[measured] Nd3Ni13B2 (P6/mmm, Z = 1, 298 K): unit cell volume = 239.7 Å³
[measured] SiO2 (P63/mmc, Z = 4, diffraction): unit cell volume = 180.1 Å³
[measured] ThN (B1 (NaCl), Fm-3m, Z = 4): unit cell volume = 137 Å³
[measured] NdO (rocksalt, Fm-3m, Z = 4, 300 K, powder XRD): unit cell volume = 125.5 Å³
[measured] Al2CuO4 (Fd-3m, 56 atoms per cell, diffraction): unit cell volume = 526.5 Å³
[measured] Cr2CdO4 (Fd-3m, Z = 8, diffraction): unit cell volume = 635.2 Å³
[measured] CeNiGe2 (Cmcm, Z = 4, diffraction): unit cell volume = 298.3 Å³
[measured] NaLiGe4O9 (Pca21, 60 atoms per cell, diffraction): unit cell volume = 694.1 Å³
[measured] AlB2 (hexagonal, P6/mmm, Z = 1): unit cell volume = 25.42 Å³
[measured] Sr2ZnO2Cu2Se2 (I4/mmm, 18 atoms per cell, powder neutron diffraction): unit cell volume = 303.7 Å³
[measured] BiCuSeO (tetragonal layered, P4/nmm, Z = 2, XRD refinement): unit cell volume = 137.6 Å³
[measured] C3H3O4N2 (P-1, Z = 4, 200 K, diffraction): unit cell volume = 433.6 Å³
[measured] ThFe4P12 (filled skutterudite, Im-3, Z = 2): unit cell volume = 474.5 Å³
[measured] Cs2NaCeCl6 (Fm-3m, 40 atoms per cell, X-ray powder diffraction): unit cell volume = 1311 Å³
[measured] Al9Ir2 (P21/c, 22 atoms per cell, diffraction): unit cell volume = 357 Å³
[measured] PH3O4 (P212121, 64 atoms per cell, 295 K, diffraction): unit cell volume = 538.1 Å³
[measured] NaNbO3 (Pbcm, Z = 8, diffraction): unit cell volume = 475.6 Å³
[measured] Cu6Hg3As4S12 (R3, hexagonal axes, Z = 3, diffraction): unit cell volume = 1523 Å³
[measured] In3Pd2 (P-3m1, 5 atoms per cell): unit cell volume = 98.19 Å³
[measured] NbN (ε (NbN I), hexagonal, P63/mmc, Z = 4, X-ray powder diffraction): unit cell volume = 84.9 Å³
[measured] Sr2FeMoO6 (double perovskite, I4/mmm, Z = 2): unit cell volume = 245.1 Å³
[measured] K3PH14O11 (P21, 58 atoms per cell, 100 K, diffraction): unit cell volume = 585.3 Å³
[measured] CaCO3 (Ama2, 20 atoms per cell, diffraction): unit cell volume = 244.3 Å³
[measured] C10H11O2 (C2, 92 atoms per cell, 200 K, diffraction): unit cell volume = 873.1 Å³